HSE06 predicts that the Hf_Al defect in AlWO4 (C2/m, No. 12) (substituted fraction x = 1/6) (remark: doubtful: the cell's symmetry or starting geometry may have kept it from a lower structure) has a calculated largest gap near E_F of 0.708 eV, a calculated energy of the lowest unoccupied state relative to the highest occupied state of 0.000 eV, a net spin magnetisation per cell of 3 μ_B and a largest local magnetic moment (spin contribution) of 0.539 μ_B.
HSE06 gives the Pb_Tl defect (site 1 of 2) in HgTl2GeBr6 (R3, No. 146) (substituted fraction x = 1/6) a calculated largest gap near E_F of 0.799 eV and a calculated energy of the lowest unoccupied state relative to the highest occupied state of 0.000 eV.
PBEsol predicts that Pt3BSi8P6 (P1, No. 1) (middle one of the dopant pairs) (remark: doubtful: this method may have relaxed the cell to another structure than the given one) has a calculated largest gap near E_F of 0.379 eV and a calculated energy of the lowest unoccupied state relative to the highest occupied state of 0.000 eV.
ωB97X gives the Pb_Bi defect in BiTeO3I (P21/c, No. 14) (substituted fraction x = 1/4) (remark: doubtful: the moment doesn't fit the electron count, so bands are partly filled on this k-mesh) a calculated largest gap near E_F of 2.849 eV, a calculated energy of the lowest unoccupied state relative to the highest occupied state of 0.000 eV, a net spin magnetisation per cell of 0.500 μ_B and a largest local magnetic moment (spin contribution) of 0.277 μ_B.
HSE06 gives Zn5AlSeTe5 (Aem2, No. 39) (middle one of the dopant pairs) a calculated largest gap near E_F of 1.560 eV and a calculated energy of the lowest unoccupied state relative to the highest occupied state of 0.000 eV.
r2SCAN gives Cd substituting for Sn in CaSnO3 (R-3) (1 in 6) a calculated largest gap near E_F of 2.740 eV and a calculated energy of the lowest unoccupied state relative to the highest occupied state of 0.651 eV. In experiments on undoped CaSnO3 (R-3), the band gap is 4.4 eV (powder, optical absorption).
r2SCAN gives a neutral I vacancy (site 4 of 5) in AgHg2I5 (P1) (32-atom cell) a calculated largest gap near E_F of 0.868 eV and a calculated energy of the lowest unoccupied state relative to the highest occupied state of 0.000 eV.
HSE06+D3(BJ) predicts that β-As2Te3 (R-3m) has a calculated largest gap near E_F of 0.466 eV and a calculated energy of the lowest unoccupied state relative to the highest occupied state of 0.466 eV. As measured, As2Te3 (amorphous) has an optical gap of 0.82 eV (298 K, Tauc extrapolation, optical absorption).
DD-r2SCANH predicts that Ge substituting for Bi (6-fold site) in Bi2Se2ClI (P3m1) (1 in 8) (remark: doubtful) has a calculated largest gap near E_F of 1.013 eV.
LDA gives the neutral V_N defect in a sheet of CuC3NH4I (40-atom host supercell) (remark: doubtful: the moment doesn't fit the electron count, so bands are partly filled on this k-mesh) a calculated largest gap near E_F of 1.166 eV and a calculated energy of the lowest unoccupied state relative to the highest occupied state of 0.000 eV.
DD-PBE0+SOC predicts that AlMnSi (Pnma, No. 62) has a calculated largest gap near E_F of 0.909 eV and a calculated energy of the lowest unoccupied state relative to the highest occupied state of 0.909 eV.
HSE06 gives In4ScY3N8 (Cm, No. 8) a calculated largest gap near E_F of 2.049 eV and a calculated energy of the lowest unoccupied state relative to the highest occupied state of 2.049 eV.
M11 gives SiSn (Pmm2) a calculated largest gap near E_F of 5.148 eV and a calculated energy of the lowest unoccupied state relative to the highest occupied state of 5.148 eV.
HSE06 predicts that the neutral Zr_I defect (site 2 of 2) in RuZrI6 (P31m, No. 157) (24-atom host supercell) has a calculated largest gap near E_F of 1.219 eV, a calculated energy of the lowest unoccupied state relative to the highest occupied state of 1.219 eV, a net spin magnetisation per cell of 1 μ_B and a largest local magnetic moment (spin contribution) of 0.809 μ_B.
r2SCAN+rVV10 gives Cl substituting for O (next to 2 Al and 1 As) in AlAsO4 (Cmmm) (1 in 32) a calculated largest gap near E_F of 1.578 eV and a calculated energy of the lowest unoccupied state relative to the highest occupied state of 0.000 eV.
HISS gives the K_Ca defect in powellite (calcium molybdenum oxide) (substituted fraction x = 1/4) a calculated largest gap near E_F of 4.585 eV, a calculated energy of the lowest unoccupied state relative to the highest occupied state of 0.624 eV, a net spin magnetisation per cell of 1 μ_B and a largest local magnetic moment (spin contribution) of 0.257 μ_B. Experimentally, undoped CaMoO4 (tetragonal scheelite, I41/a) has a band gap of 3.79 eV (powder, UV-vis diffuse reflectance).
HSE06 predicts that the Cu_Cd defect in CdNaSb (P4/nmm, No. 129) (substituted fraction x = 1/8) has a calculated largest gap near E_F of 0.746 eV and a calculated energy of the lowest unoccupied state relative to the highest occupied state of 0.000 eV.
HSE06 gives alpha-TeO2 (P41212) a calculated largest gap near E_F of 4.144 eV and a calculated energy of the lowest unoccupied state relative to the highest occupied state of 4.144 eV. In the lab, it shows an optical gap of 3.5 eV.
LC-ωPBE gives the Ga_Pb defect in lead zirconium oxide (Imma, No. 74) (substituted fraction x = 1/8) (remark: doubtful) a calculated largest gap near E_F of 6.795 eV.
HSE06 gives the neutral Zn_Te defect (site 3 of 4) in Zn2Cd5Se3Te4 (P1, No. 1) (28-atom host supercell) a calculated largest gap near E_F of 0.803 eV and a calculated energy of the lowest unoccupied state relative to the highest occupied state of 0.803 eV.
TASK predicts that a sheet of HfSeTe has a calculated largest gap near E_F of 0.651 eV and a calculated energy of the lowest unoccupied state relative to the highest occupied state of 0.651 eV.
r2SCAN50 gives the neutral Cd_i defect in HgCd5S4Te2 (P1, No. 1) (24-atom host supercell) a calculated largest gap near E_F of 3.247 eV and a calculated energy of the lowest unoccupied state relative to the highest occupied state of 3.247 eV.
DD-r2SCANH gives the neutral V_Cl defect (5-fold site) in InCs2Cl5 (I4mm, No. 107) (32-atom host supercell) (remark: doubtful) a calculated largest gap near E_F of 3.507 eV.
DD-PBE0 predicts that the neutral V_O defect (5-fold site) in Ta3Ba4LiO12 (Im-3m, No. 229) (40-atom host supercell) (remark: doubtful: the moment doesn't fit the electron count, so bands are partly filled on this k-mesh) has a calculated largest gap near E_F of 2.957 eV, a calculated energy of the lowest unoccupied state relative to the highest occupied state of 0.000 eV, a net spin magnetisation per cell of 1 μ_B and a largest local magnetic moment (spin contribution) of 0.156 μ_B.
r2SCAN gives the As_Se defect in SnSSe (I212121, No. 24) (doped with 10% arsenic) a calculated largest gap near E_F of 1.149 eV and a calculated energy of the lowest unoccupied state relative to the highest occupied state of 1.149 eV. In the lab, SnSSe (alloy, P-3m1) shows a band gap of 1.59 eV (nanostructure, diffuse reflectance).
r2SCAN+D3(BJ) gives the Zn_In defect (4-fold site) in indium sesquitelluride (P1, No. 1) (substituted fraction x = 1/14) (remark: doubtful: the cells may differ in a second way, such as a distortion that only some of them made, so their differences needn't come from the stated change) a calculated largest gap near E_F of 0.585 eV and a calculated energy of the lowest unoccupied state relative to the highest occupied state of 0.000 eV. In experiments on undoped In2Te3 (F-43m), the band gap is 1.2 eV.
HSE06 predicts that P substituting for Zn in wurtzite ZnO (P63mc) (1 in 24) has a calculated largest gap near E_F of 1.874 eV and a calculated energy of the lowest unoccupied state relative to the highest occupied state of 0.000 eV. As measured, undoped ZnO (P63mc) has a band gap of 3.4 eV (0 K).
HSE06 gives HgZn3S4 (Pm) a calculated largest gap near E_F of 2.205 eV and a calculated energy of the lowest unoccupied state relative to the highest occupied state of 2.205 eV.
HSE06 gives Ca3NSb (P63/mmc) a calculated largest gap near E_F of 1.225 eV and a calculated energy of the lowest unoccupied state relative to the highest occupied state of 1.225 eV.
HSE06 predicts that Mo substituting for P in CuPN2 (I-42d) (25% Mo) has a calculated largest gap near E_F of 0.987 eV, a calculated energy of the lowest unoccupied state relative to the highest occupied state of 0.987 eV and a net spin magnetisation per cell of 1 μ_B.
r2SCAN gives HgCdMg2Se4 (I-42m, No. 121) a calculated largest gap near E_F of 1.507 eV and a calculated energy of the lowest unoccupied state relative to the highest occupied state of 1.507 eV.
HSE06 gives the neutral V_P defect (next to 1 B) in Al2Ga3B3P8 (P222, No. 16) (32-atom host supercell) a calculated largest gap near E_F of 0.742 eV and a calculated energy of the lowest unoccupied state relative to the highest occupied state of 0.000 eV.